Computed values

r2SCAN gives Au2TaAl (P4mm) a size of the Al NMR quadrupolar coupling CQ of 2.64 MHz and a highest Al NQR frequency of 0.791 MHz.

SCAN+rVV10 gives SrAgGa3 (I4mm) a N(E) within ~0.2 eV of EF of 0.324 states/eV per atom.

r2SCAN predicts that V2GaC (P6_3/mmc) has a mean atomic volume of 11.8 Å³/atom.

r2SCAN gives Y3AgGeS7 (P6_3) (at T = 300 K) an a-axis lattice thermal conductivity of 1.1 W/m-K, a lattice thermal conductivity along the b axis of 1.1 W/m-K and a lattice part of the thermal conductivity along c of 1.9 W/m-K.

HSE06 gives a complex of Hf-site Si and Hf-site Si in m-HfO2 a metastable ε(0/-1) − Ev of 4.89 eV, a metastable Ec − ε(0/-1) of 0.80 eV, a metastable ε(-1/-2) − Ev of 4.72 eV, a metastable Ec − ε(-1/-2) of 0.97 eV, a metastable ε(-2/-3) − Ev of 5.56 eV and a metastable Ec − ε(-2/-3) of 0.13 eV.

PBEsol gives NaHS (I4/m) a lowest zone-center optical phonon frequency (negative if imaginary) of 38.58 cm⁻¹, an orientationally averaged electronic relative permittivity εr,∞ of 3.795, a polarization-averaged long-wavelength refractive index of 1.948 and a signed birefringence (nε − nω) of -0.145.

r2SCAN gives Ti5Al11 (P4mm) an average QTAIM charge of Ti of 0.83 e and an average QTAIM charge of Al of -0.38 e.

r2SCAN predicts that Y5Cu2 (C2/c) has an Y 4d projected DOS at the Fermi level (states/eV per Y atom) of 0.91 and a Cu 3d projected DOS at the Fermi level (states/eV per Cu atom) of 0.073.

r2SCAN predicts that Ag3F8 (P2_1/c) has an electron effective mass for density of states calculations of 9.8 m₀, an effective conduction band density of states (300 K) of 7.7e+20 cm^-3, a CB1–CB2 separation within the CBM spin channel of 0.00 eV, a hole mass of 22 m₀, a DOS effective mass m*_DOS (holes) of 15 m₀ and a valence-band effective DOS at 300 K of 1.4e+21 cm^-3.

r2SCAN gives the 193Ir Mössbauer spectrum of Ta2Ir2Au (P4/mbm) an isomeric shift of iridium referred to Ir metal of 1.57 mm/s.

r²SCAN + spin-orbit coupling gives holes in Na4P2S6 (C2/m) a Seebeck coefficient S at T = 900 K and doping concentration 1e+18 cm⁻³ of 747 uV/K, a Seebeck coefficient S at T = 900 K and doping concentration 1e+19 cm⁻³ of 548 uV/K, a Seebeck coefficient S at T = 900 K and doping concentration 1e+20 cm⁻³ of 351 uV/K and a Seebeck coefficient S at T = 900 K and doping concentration 1e+21 cm⁻³ of 158 uV/K.

In experiments on Lu2O3 (Ia-3), the electronic permittivity is 4 and the refractive index is 1.9349 (single crystal, at 589.3 nm, small-prism refractometry). r2SCAN predicts that Lu2O3 (Ia-3) has an electronic part of the relative permittivity (εel) of 3.87, a vibrational part of the static dielectric constant of 8.76, a refr. index of 1.97, a birefringence Δn of 0.000, a sub-bandgap reflectance of 0.106 and an electronic polarizability volume of 8.11 Å³ per formula unit.

r2SCAN predicts that RaSrHfSnO6 (F-43m) has an EFG Vzz (Ra) of 0.00 ×10²¹ V/m², an EFG Vzz (Sr) of 0.00 ×10²¹ V/m², an EFG Vzz (Hf) of 0.00 ×10²¹ V/m², an EFG Vzz (Sn) of 0.00 ×10²¹ V/m², an EFG Vzz (O) of 5.08 ×10²¹ V/m² and a ηQ(O) of 0.48.

r2SCAN predicts that ScZr2Ni3Al3 (Amm2) has a stiffness matrix element C11 of 161 GPa, a stiffness matrix element C12 of 125 GPa, a stiffness matrix element C13 of 124 GPa, a stiffness matrix element C22 of 218 GPa, a stiffness matrix element C23 of 71.5 GPa and a stiffness matrix element C33 of 219 GPa.

N12 predicts that Zr2VAg (P4/mmm) has a mean atomic volume of 18.8 Å³/atom.

PET-OMat-S (machine-learned potential) predicts that TiTaN2 (Pmmn) has a mean atomic volume of 10.2 Å³/atom.

r²SCAN+rVV10 predicts that PbHCl3 (P-1) has an energy above the convex hull of 68 meV/atom, an E_coh of 2.94 eV per atom, a crystal density of 4.03 g cm⁻³ and an energy of formation including the spin-orbit interaction of -1.004 eV per atom.

r2SCAN gives RbSr2IO6 (R-3) a total magnetic moment per atom of 0.00 μ_B/atom.

r2SCAN predicts that MnRh3In2 (P-3m1) has a bare Drude plasma energy of 4.35 eV, a smallest eigenvalue of the unscreened plasma frequency tensor of 3.87 eV, a lowest-energy plasmon of 12.86 eV, a solar absorptance of an opaque sample of 46 %, a daylight transmittance of a 10 nm film of 27 % and a spectral width of the hyperbolic regime of 0.00 eV.

r²SCAN + spin-orbit coupling predicts that n-type carriers in Ba3YScS6 (R-3c) has a peak relaxation-time-normalized power factor at 300 K of 23 ×10¹⁰ W/(m K² s), a peak relaxation-time-normalized power factor at 600 K of 31 ×10¹⁰ W/(m K² s) and a peak relaxation-time-normalized power factor at 900 K of 33 ×10¹⁰ W/(m K² s).

SCAN predicts that ScRhCu4 (F-43m) (lattice fixed to that of TiRhCu4) has a N(E) within ~0.2 eV of EF of 0.618 states/eV per atom.

r²SCAN+rVV10 with HSE06 band edges gives GaSb(100) with a cubic CdSe(100) overlayer, fit 2 a barrier height for holes going from CdSe to GaSb of -1.14 eV.

r²SCAN with HSE06 band edges gives Zn-site vanadium in Cu2ZnSiTe2S2 (C2) (at the allowed chemical potentials that minimize its formation energy) a formation energy with the Fermi level at midgap of 1.11 eV.

HSE06 + spin-orbit coupling gives electrons in BN (P-6m2) a peak relaxation-time-normalized power factor at 300 K of 37 ×10¹⁰ W/(m K² s), a peak relaxation-time-normalized power factor at 600 K of 100 ×10¹⁰ W/(m K² s) and a peak relaxation-time-normalized power factor at 900 K of 160 ×10¹⁰ W/(m K² s).